Simulation summary

Formula, Space group, System, lab value, Method, Remark, Result
BaRhPdSn₂, "P4/nmm, tetragonal", -, -, r2SCAN meta-GGA, -, plasma frequency ω_p 4.0 eV; rms Fermi velocity 0.58 ×10⁶ m/s; ħω_ln 9.6 meV; coupling-weighted RMS phonon energy 12 meV; λ⟨ω²⟩ 48 meV²; phonon energy at which the cumulative electron-phonon coupling λ(ω) reaches half its total 9.4 meV
LaInGe, "C2/m, monoclinic", -, -, GGA-PBEsol, -, DOS near E_F (about ±0.2 eV) 0.506 states/eV per atom; VRH shear modulus G 33.99 GPa; modulus of elasticity (Hill average) 86.63 GPa; ħω_p (directional average) 2.584 eV; (ρλ)_avg over directions 34.67 10⁻¹⁶ Ω m²; ν_H 0.274
Rb₃LiZn₂F₉, "P3̄m1, trigonal", -, -, r2SCAN meta-GGA, -, formation energy per atom -2.72 eV per atom
Ge₂N₃H, "Cmc2₁, orthorhombic", -, -, r2SCAN meta-GGA, -, ρ 4.51 g/cm^3; formation energy ΔE_cp relative to the most competing phases -8 meV/atom; cohesive energy (E_coh) 4.29 eV per atom
Ge4SSeTe2, R3m, at 3 GPa, -, PET-MAD-S 1.6 (machine-learned potential), -, mean atomic volume 23.2 Å^3/atom
HgF2, Fm-3m, -, "bulk modulus = 94.4 GPa (powder, high-pressure X-ray diffraction)", r2SCAN meta-GGA, -, pressure coefficient of the band gap dE_g/dP 0.5 meV/GPa; calculated V(dE_g/dV) -0.06 eV; calculated direct-gap volume deformation potential a_V -0.06 eV; bulk modulus under hydrostatic loading 106 GPa
BaSr₂CaO₄, "Cmmm, orthorhombic", ε_biax = -1.6% in the (001) plane, -, rigid-ion Morse (force field), -, mean atomic volume 16.6 Å^3/atom
Ge₄Te₉, "Pca2₁, orthorhombic", -, -, HSE06 hybrid DFT, -, calculated bandgap energy 1.12 eV
Ti₃MnRu₄, "P4/mmm, tetragonal", -, -, r2SCAN meta-GGA, -, main component V_zz of the EFG tensor at Mn 0.28 ×10²¹ V/m²; Mn quadrupolar asymmetry parameter η_Q 0.88; modulus of the manganese nuclear quadrupole coupling e²Qq/h 2.23 MHz; highest nuclear quadrupole resonance frequency of manganese 0.602 MHz
MnSnF₄, "P1̄, triclinic", -, -, r2SCAN+U, -, DOS effective mass m_d* of the conduction band 0.68 m_0; electron effective density of states (Nc) at 300 K 1.4e+19 per cm³; energy offset of the next same-spin conduction band 0.61 eV; effective hole mass 6.3 m_0; valence-band density-of-states effective mass 11 m_0; effective density of states in the valence band at 300 K 8.9e+20 per cm³
Ca₂Hf₃O₈, "C2/m, monoclinic", -, -, DD-RSH-CAM with spin-orbit coupling, -, calculated bandgap energy 7.56 eV
Y₆PdBr₁₀, "P1̄, triclinic", calculated at 600 K, -, r2SCAN+rVV10, -, median phonon mean free path for heat conduction 13 nm; median group velocity of heat-carrying phonons 1.6 km/s; thermal-conductivity-weighted median phonon lifetime 7.1 ps
ZnPdF₆, "R3̄, rhombohedral", -, -, r2SCAN meta-GGA, -, ⟨V_Bader⟩(Zn) 8.3 Å³; ⟨V_Bader⟩(Pd) 10.3 Å³; ⟨V_Bader⟩(F) 13.0 Å³
Ti₂NbBi, "P4/mmm, tetragonal", -, -, r2SCAN meta-GGA, -, mean atomic volume 18.9 Å^3/atom
Ta₃Ni₄, "I4/mmm, tetragonal", -, -, r2SCAN meta-GGA, -, Drude plasma frequency 4.04 eV; Fermi velocity v_F (rms) 4.25 ×10⁵ m/s; product of resistivity and mean free path 13.2 ×10⁻¹⁶ Ω m²; lowest free-carrier plasma energy 2.63 eV; highest plasma frequency ω_p in any direction 4.58 eV; resistivity–mean free path product along the best axis 10.5 ×10⁻¹⁶ Ω m²
NiGa2MoO6, C2/c, -, -, HSE06 hybrid DFT, -, calculated bandgap energy 2.07 eV
Ba₃Mn₂PtO₉ (011̄2) surface, "R3̄m, rhombohedral", terminated by a half-occupied layer of O over Ba, -, r2SCAN+U, -, calculated band gap energy at the crystal face 1.50 eV
RhPt₂Ga₈, "C2/m, monoclinic", -, -, r2SCAN meta-GGA, -, electronic density of states at the Fermi level N(E_F) 0.31 per eV per atom
wolframite-type NiMoO4, P2/c, -2% biaxial strain in the (010) plane, -, HSE06 hybrid DFT, not the ground state, mean atomic volume 10.4 Å^3/atom
V₅W₅Mo₂, "C2/m, monoclinic", -, -, r2SCAN meta-GGA, -, Drude plasma frequency 6.00 eV; Fermi velocity v_F (rms) 5.73 ×10⁵ m/s; product of resistivity and mean free path 8.42 ×10⁻¹⁶ Ω m²; lowest free-carrier plasma energy 5.70 eV; highest plasma frequency ω_p in any direction 6.18 eV; resistivity–mean free path product along the best axis 7.89 ×10⁻¹⁶ Ω m²
AgSnO(PO4), C2/c, "O vacancy, site 8f at 0.18 0.42 0.9", -, r2SCAN with HSE06 band edges, further charges may be stable, "zero-phonon line for electron capture in charge state +1 1.74 eV; relaxation energy E_rel (electron capture, initial charge +1) 1.32 eV; average phonon energy ⟨ħω⟩ for electron trapping at a defect of charge +1 28 meV; classical energy barrier to non-radiative electron capture by the defect in charge state +1 0.03 eV"
SrRhCu, "C2/m, monoclinic", -, -, r2SCAN meta-GGA, -, closest Cu–Cu contact distance 2.45 Å; shortest Rh–Cu bond length 2.48 Å; shortest Sr–Cu bond length 3.10 Å
RhC₆N₆H₃, "P3̄1m, trigonal", ε_biax = +2.4% in the (0001) plane, -, r2SCAN meta-GGA, -, calculated bandgap energy 5.66 eV
BaCuSnSb, "P2₁/m, monoclinic", "neutral Ba vacancy, 32-atom cell, μ_i = μ_i(pure element)", -, GGA-PBEsol, -, ΔE_f 3.35 eV